| Formula | Symmetry | Method | Result | expt. |
|---|---|---|---|---|
| Cr3Ga | #223 | GGA-PBEsol | lowest zone-centre optic mode frequency (negative when imaginary) 146.2 cm⁻¹; αV/3 (300 K) 7.535 ppm/K; overall Grueneisen parameter (T = 300 K) 1.694; Cp(300 K) 91.24 J/(mol K); absolute entropy at 298.15 K 94.16 J/(mol K) | - |
| TlRhSn2S6 | C2/m | r²SCAN+rVV10, harmonic, at constant volume | r²SCAN-calculated harmonic lattice heat capacity Cv at 298 K 226 J/(mol K) | - |
| AlB2-type zirconium boride (ZrB2) | #191 | PBEsol, quasi-harmonic to first order, at constant pressure | Cp at 300 K (PBEsol) 48.6 J/(mol K) | heat capacity = 48.24 J/(mol K) (298.15 K, adiabatic calorimetry) |
| NaAgCl2 | #123 | GGA-PBEsol | αV/3 (300 K) 35.14 ppm/K; overall Grueneisen parameter (T = 300 K) 2.250; Cp(300 K) 103.16 J/(mol K); absolute entropy at 298.15 K 166.64 J/(mol K) | - |